First-principles data

Formula	Space group	System	Theory	Remark	Result	lab value
tetragonal CdHgMg2Te4	I-4, #82	-	r2SCAN meta-GGA	-	mean electron mass 0.15 m_e	-
Mn2TiTe6	C2/m	-	r2SCAN+rVV10	-	net moment 0.70 μB/atom	-
C14H8Br2	C2/c	-	r2SCAN+rVV10	-	mean electron mass 3.50 m_e	-
orthorhombic EuF5K2	Pnma, #62	-	r2SCAN meta-GGA	-	volume 16.4 Å³/atom	-
NH6AsO4	I-42d	-	revPBE+D3	-	energy of formation -0.84 eV/atom	formation enthalpy = -251.47 kcal/mol (298 K)
MnPdPt2O6	Cmmm	temperature: 300	r2SCAN+U	-	share of the heat-carrying phonons' scattering that is by four-phonon collisions at 300 K by the Boltzmann equation in r2SCAN+U 8.4 %; free path beyond which half of the heat is carried at 300 K by the Boltzmann equation in r2SCAN+U 136.5 nm	-
monoclinic Ca2Se4SnSr	P2/m, #10	-	r2SCAN+rVV10	-	electrons per atom (filled shells, Sn 5s) 1.9; band centre from the valence band top (filled shells, Sn 5s) -5.37 eV; electrons per atom (filled shells, Sn 5p) 1.7; electrons per atom (filled shells, Se 4p) 5.2; band centre from the valence band top (filled shells, Se 4p) -2.20 eV	-
tetragonal AgGePd5	P4/mmm, #123	-	r2SCAN meta-GGA	-	field gradient Vzz (Ag) 1.26 ×10²¹ V/m²; field gradient's asymmetry (Ag) 0.00; field gradient Vzz (Ge) -0.18 ×10²¹ V/m²; field gradient's asymmetry (Ge) 0.00; quadrupole coupling size (Ge) 0.854 MHz; highest NQR line (Ge) 0.142 MHz	-
spinel Al2HgS4	-	-	r2SCAN with spin–orbit coupling	-	valence split off energy 0.095 eV; valence spin splitting 0.00 meV; valence spin splitting coefficient α 0.00 eV Å; conduction spin splitting 0.00 meV; conduction spin splitting coefficient α 0.00 eV Å	-
triclinic Cr7O24P6	P-1, #2	-	r2SCAN+U	-	energy of formation -2.41 eV/atom	-
orthorhombic Ca3Ge3Pd2	Cmcm, #63	-	r2SCAN meta-GGA	-	plasma frequency 3.35 eV; rms Fermi velocity 3.82 ×10⁵ m/s; resistivity times mean free path 19.0 ×10⁻¹⁶ Ω m²; lowest plasma frequency 2.51 eV; highest plasma frequency 4.43 eV; resistivity times mean free path along best axis 11.5 ×10⁻¹⁶ Ω m²	-
Ca2In5Ga	I4/mmm	-	r2SCAN meta-GGA	-	elastic constant (C11) 80.7 GPa; elastic constant (C12) 23.0 GPa; elastic constant (C13) 27.1 GPa; elastic constant (C33) 70.6 GPa; elastic constant (C44) 29.0 GPa; elastic constant (C66) 23.4 GPa	-
KBi2CuS4	Cmc21	-	r2SCAN shifted to the HSE06 gap with spin–orbit coupling	-	refractive index at long wavelengths 3.31; electronic permittivity 10.9; refractive index at 589 nm 3.95; birefringence at long wavelengths 0.182; birefringence at 589 nm 0.217; onset of direct absorption at 1 per μm 1.03 eV	-
monoclinic Se2Y	P21/c, #14	-	r2SCAN with spin–orbit coupling	The undoped crystal's own electrons and holes change the coefficient by 10 μV/K or more up to 10¹⁹ per cm³ at 600 K and up to 10¹⁹ at 900 K, and the second set's often at heavier doping and lower temperature too. Those values hang on the gap, and on giving electrons and holes the same relaxation time. r2SCAN usually makes a gap too narrow. HSE06 gives these bands a gap of 0.54 eV	undoped Seebeck coefficient (300 K) 341 μV/K; undoped Seebeck coefficient (600 K) 227 μV/K; undoped Seebeck coefficient (900 K) 191 μV/K	-
tetragonal BrNTh	P4/nmm, #129	N interstitial (N_i)	HSE06 hybrid DFT	further charges may be stable	transition level above valence band (-1/-3) 3.40 eV; transition level below conduction band (-1/-3) 0.23 eV	-
Pr2NCl3	Ibam	holes	HSE06 hybrid DFT	-	Seebeck coefficient at 900 K (doping 1e+18 per cm³) 811 μV/K; Seebeck coefficient at 900 K (doping 1e+19 per cm³) 613 μV/K; Seebeck coefficient at 900 K (doping 1e+20 per cm³) 414 μV/K; Seebeck coefficient at 900 K (doping 1e+21 per cm³) 215 μV/K	-
tetragonal NbP	I41md, #109	-	r2SCAN meta-GGA	-	elastic constant C33 281.1 GPa; elastic constant C44 110.1 GPa; highest zone-centre vibration of the computed cell 394.1 cm⁻¹; Poisson's ratio (Hill average) 0.253; longitudinal speed of sound in a polycrystal 7.369 km/s; transverse speed of sound in a polycrystal 4.238 km/s	C33 = 270 GPa (tetragonal non-centrosymmetric, single crystal, 77 K, ultrasound pulse-echo), C44 = 109 GPa (tetragonal non-centrosymmetric, single crystal, 77 K, ultrasound pulse-echo)
trigonal BiCu2Sn(10-10) surface	P-3m1, #164	7.3 Å thick film	r2SCAN meta-GGA	-	density of states within about 0.2 eV of the Fermi level 0.316 states/eV per atom	-
orthorhombic BaO6Ta2	Pbam, #55	-	r2SCAN meta-GGA	-	mean Bader charge (Ba) 1.67 e; mean Bader charge (Ta) 3.03 e; mean Bader charge (O) -1.29 e	-
tetragonal Ca5La	P4/mmm, #123	-	r2SCAN meta-GGA	-	electrons outside the atoms per formula unit 0.02	-
trigonal Bi4GeSe7	P-3m1, #164	-	r2SCAN+rVV10	-	bulk modulus 36 GPa	-
CrFe6Ge	P4/mmm	-	r2SCAN meta-GGA	-	resistivity times mean free path along worst axis 14.3 ×10⁻¹⁶ Ω m²; spin polarisation of current 48 %	-
monoclinic C3H5CuIN3S	P21/c, #14	-	r2SCAN+rVV10	-	energy above hull 214 meV/atom; cohesive energy 4.22 eV/atom; density 2.77 g/cm³; formation energy with spin-orbit coupling -0.084 eV/atom	-
rhombohedral F8Fr6Pb	R-3, #148	-	r2SCAN meta-GGA	-	energy above hull 39 meV/atom; density 6.96 g/cm³; formation energy with spin-orbit coupling -2.673 eV/atom	-
CsUTiTe5	Pmma	+2.4% biaxial strain in the (001) plane	r2SCAN meta-GGA	-	net moment 0.26 μB/atom	-
amorphous In65Zn35 oxide	-	-	r2SCAN with HSE06's shift	a learned potential made the glass	refractive index at 633 nm 2.165	-
tetragonal CaInSb	I4/mmm, #139	-	r2SCAN+rVV10	-	nearest neighbours (Ca–Sb) 3.18 Å; nearest neighbours (In–In) 3.21 Å	-
tetragonal Ba3Lu2O6(103) surface	I4/mmm, #139	terminated by Ba over 2 O, from the bulk band edges	HSE06 hybrid DFT	-	surface electron affinity 0.18 eV	-
orthorhombic BCoW(101) surface	Pnma, #62	non-spin-polarized	r2SCAN meta-GGA	-	work function 4.88 eV	-
orthorhombic BaCuScSeTe2	Cmcm, #63	-	r2SCAN+rVV10	-	mean phonon frequency (Ba) 84 cm-1; mean phonon frequency (Cu) 111 cm-1; mean phonon frequency (Sc) 170 cm-1; mean phonon frequency (Te) 105 cm-1; mean phonon frequency (Se) 140 cm-1	-
trigonal Li3Nb6O11	P-3m1, #164	-	r2SCAN meta-GGA	-	electrons per atom (filled shells, Nb 4d) 3.2; band centre from the Fermi level (filled shells, Nb 4d) -3.94 eV; electrons per atom (filled shells, O 2p) 4.9; band centre from the Fermi level (filled shells, O 2p) -4.98 eV	-
Gd2BiO2 (101)/ScAl3 (110)	-	-	r2SCAN+rVV10	-	work of separation 1.41 J/m²; shortest distance across 1.87 Å; contact potential 0.46 eV	-